{"compound": "orthorhombic Sr3In2Sn", "space_group": "Cmmm", "method": "DFT (r2SCAN)", "free-carrier plasma energy without interband screening [eV]": 3.79, "lowest principal unscreened plasma frequency [eV]": 2.47, "lowest volume plasmon energy E_p [eV]": 10.62, "negative of the ratio of the real to the imaginary part of the permittivity at 633 nm": 0.83, "solar absorptivity of the opaque material [%]": 35, "visible light transmittance of a 10 nm film [%]": 40}
{"compound": "monoclinic YSc5N6", "space_group": "C2/m", "method": "DFT (r2SCAN)", "E_form [eV/atom]": -2.10}
{"compound": "monoclinic NiNbO4", "space_group": "P2/c", "method": "r2SCAN+U", "magnetic moment on the nickel atom [μ_B]": 1.07}
{"compound": "rhombohedral ZnHg3S2Te2", "space_group": "R3m", "method": "DFT (r2SCAN)", "lowest ω_opt(Γ) (< 0 if imaginary) [1/cm]": 18.67}
{"compound": "tetragonal LaGaO3", "space_group": "I4/mcm", "method": "DFT (r2SCAN)", "percent a-axis strain at 1% volumetric strain": 0.37, "percent change in lattice parameter c per 1% change in volume": 0.26}
{"compound": "Ag8Au4Ge", "space_group": "Pm", "method": "DFT (r2SCAN)", "occupation n_4d per Ag atom": 9.9, "E_F-referenced center of mass of the occupied Ag 4d partial DOS [eV]": -4.74, "occupation n_5d per Au atom": 9.8, "E_F-referenced center of mass of the occupied Au 5d partial DOS [eV]": -4.37, "occupation n_4s per Ge atom": 1.7, "E_F-referenced center of mass of the occupied Ge 4s partial DOS [eV]": -8.44}
{"compound": "orthorhombic NaTlCa2O4", "space_group": "Imma", "method": "DFT (r2SCAN)", "electric field gradient (EFG) V_zz at sodium nuclei [×10²¹ V/m²]": -0.94, "Na-site field-gradient asymmetry parameter": 0.14, "Na quadrupolar coupling magnitude [MHz]": 2.38, "highest zero-field quadrupole resonance frequency of the Na nuclei [MHz]": 1.19, "electric field gradient (EFG) V_zz at thallium nuclei [×10²¹ V/m²]": -28.3, "Tl-site field-gradient asymmetry parameter": 0.11}
{"compound": "monoclinic HfTa2NbC4", "space_group": "P2/m", "method": "DFT (r2SCAN)", "density of states at the Fermi energy including spin-orbit interaction [per eV per atom]": 0.30, "cohesive energy E_c including the spin-orbit interaction [eV/atom]": 8.03}
{"compound": "1L WSe2/Pb(111)", "method": "r2SCAN+rVV10", "work per unit area to rigidly separate the interface [J/m²]": 0.398, "interlayer spacing at the contact [angstrom]": 3.42, "work function Φ of the contact [eV]": 3.74}
{"compound": "orthorhombic La4GeZrO10", "space_group": "Amm2", "method": "DFT-PBEsol", "median photon energy hν for optical transitions [eV]": 8.173}
{"compound": "K2Cd2O3", "space_group": "P21/c", "system": "at 300 K", "method": "DFT (r2SCAN)", "third-order force as a percentage of the second-order force for classical thermal displacements": 27, "percent of heat-carrying phonon scattering due to four-phonon processes": 29, "tunnelling contribution as a percentage of thermal conductivity": 37}
{"compound": "Zr3Ni3Sb4", "space_group": "I-43d", "method": "DFT (r2SCAN)", "splitting of the top two valence bands [eV]": 0.00}
{"compound": "triclinic RuAs4", "space_group": "P-1", "method": "DFT (r2SCAN)", "calculated direct gap E_g^dir [eV]": 0.87}
{"compound": "diopside (CaMgSi2O6)", "system": "valence-band holes", "method": "r2SCAN+SOC", "maximum power factor per unit relaxation time (PF/τ) at 300 K [×10¹⁰ W/(m K² s)]": 12, "maximum power factor per unit relaxation time (PF/τ) at 600 K [×10¹⁰ W/(m K² s)]": 19, "maximum power factor per unit relaxation time (PF/τ) at 900 K [×10¹⁰ W/(m K² s)]": 20}
{"compound": "monoclinic BaTi2F10", "space_group": "C2/c", "system": "Ta substituting for Ti (Ta(Ti))", "method": "r2SCAN with HSE06 band edges", "remark": "further charges may be stable; Its formation energy is below zero at every Fermi level, so either the crystal takes up this defect in bulk, or a competing phase that would limit it isn't listed", "ε(+1/0) − E_v [eV]": 4.60, "E_c − ε(+1/0) [eV]": 1.60}
{"compound": "tetragonal ZnV2O4", "system": "at 4 GPa", "measured": "ZnV2O4 (Fd-3m) at ambient pressure: volume = 10.62 Å³/atom (diffraction)", "method": "DFT-PBEsol", "average volume per atom [Å³/atom]": 10.1}
{"compound": "andalusite-type Al2GeO5", "method": "DFT (r2SCAN)", "energy above the convex hull [meV atom⁻¹]": 22, "crystal binding energy relative to isolated atoms [eV/atom]": 5.90, "mass density [g/cm^3]": 3.79}
{"compound": "tetragonal ZrRuAg2", "space_group": "I4/mmm", "method": "DFT (r2SCAN)", "lowest ω_opt(Γ) (< 0 if imaginary) [1/cm]": 114.1, "basal-plane ρ_e-ph at 300 K [μΩ·cm]": 27.75, "phonon resistivity ρ_ph parallel to c at T = 300 K [μΩ·cm]": 12.21, "λ_ep": 0.206, "electronic mean free path ℓ at 300 K [nm]": 11.87}
{"compound": "orthorhombic CoSeI", "space_group": "Pmmn", "method": "r2SCAN+rVV10", "free-carrier plasma energy without interband screening [eV]": 2.02, "lowest principal unscreened plasma frequency [eV]": 0.74, "lowest volume plasmon energy E_p [eV]": 19.44, "solar absorptivity of the opaque material [%]": 60, "visible light transmittance of a 10 nm film [%]": 38, "hyperbolic bandwidth [eV]": 0.09}
{"compound": "CaPdAu5", "space_group": "I-4m2", "method": "DFT (r2SCAN)", "L*": 81, "CIELAB red-green coordinate a*": 1, "CIELAB b*": 4, "chroma (C*_ab)": 5}
{"compound": "rhombohedral CuInS2", "space_group": "R3m", "method": "DFT (r2SCAN)", "electric field gradient (EFG) V_zz at copper nuclei [×10²¹ V/m²]": 2.83, "Cu-site field-gradient asymmetry parameter": 0.00, "Cu quadrupolar coupling magnitude [MHz]": 15.1, "highest zero-field quadrupole resonance frequency of the Cu nuclei [MHz]": 7.53, "electric field gradient (EFG) V_zz at indium nuclei [×10²¹ V/m²]": -2.09, "In-site field-gradient asymmetry parameter": 0.00}
{"compound": "rhombohedral NaScTe2", "space_group": "R-3m", "method": "MACE-MPA-0 (machine-learned potential)", "remark": "without LO-TO splitting", "highest-frequency Γ mode without LO–TO splitting [1/cm]": 216}
{"compound": "triclinic C14H16N8O4Pt", "space_group": "P-1", "method": "r2SCAN+rVV10", "d_NN(C–H) [angstrom]": 1.08, "distance between nearest nitrogen atoms [angstrom]": 1.15, "d_NN(C–O) [angstrom]": 1.22, "d_NN(C–N) [angstrom]": 1.34, "d_NN(Pt–O) [angstrom]": 2.02}
{"compound": "rhombohedral KLi2Sb", "space_group": "R-3m", "method": "DFT (r2SCAN)", "calculated lowest direct bandgap [eV]": 1.085}
{"compound": "Gd3ScO", "space_group": "Pm-3m", "method": "DFT (r2SCAN)", "elastic modulus c11 [GPa]": 93.1, "elastic modulus c12 [GPa]": 48.6, "elastic modulus c44 [GPa]": 47.6}
{"compound": "tetragonal NbPt12In3", "space_group": "P4/mmm", "method": "DFT (r2SCAN)", "absorptive part of the interband relative permittivity at 0.5 eV": 34, "absorptive part of the interband relative permittivity at 0.75 eV": 37, "absorptive part of the interband relative permittivity at 1 eV": 36, "absorptive part of the interband relative permittivity at 1.25 eV": 42, "absorptive part of the interband relative permittivity at 1.5 eV": 43, "absorptive part of the interband relative permittivity at 2 eV": 42}
{"compound": "orthorhombic Cu2HfSi", "space_group": "Cmcm", "method": "DFT (r2SCAN)", "average volume per atom [Å³/atom]": 14.2}
{"compound": "Pt4FeZn3", "space_group": "I4/mmm", "method": "SevenNet-l3i5 (machine-learned potential)", "E_form [eV/atom]": -0.44}
{"compound": "rhombohedral NaSbTe2(10-14) surface", "space_group": "R-3m", "method": "r2SCAN+rVV10", "γ_surf [J/m²]": 0.32}
{"compound": "orthorhombic ZrTaC", "space_group": "Pmmn", "method": "DFT (r2SCAN)", "occupation n_4d per Zr atom": 3.0, "E_F-referenced center of mass of the occupied Zr 4d partial DOS [eV]": -1.95, "occupation n_5d per Ta atom": 3.8, "E_F-referenced center of mass of the occupied Ta 5d partial DOS [eV]": -3.34, "occupation n_2p per C atom": 3.3, "E_F-referenced center of mass of the occupied C 2p partial DOS [eV]": -4.40}
{"compound": "Ce2NiSiI2", "space_group": "P3m1", "method": "r2SCAN+rVV10", "energy above the convex hull [meV atom⁻¹]": 0.0, "crystal binding energy relative to isolated atoms [eV/atom]": 4.76, "mass density [g/cm^3]": 5.90, "formation energy with SOC [eV/atom]": -1.201}
{"compound": "trigonal CaCr2As2", "space_group": "P-3m1", "method": "PET-OMat-S (machine-learned potential)", "remark": "not the ground state", "elastic tensor component C44 [GPa]": 38.23, "Poisson's ratio (Hill)": 0.249, "polycrystalline longitudinal elastic wave velocity v_l [km/s]": 4.358, "isotropic aggregate V_S [km/s]": 2.518, "θ_D from elastic constants [K]": 299.1}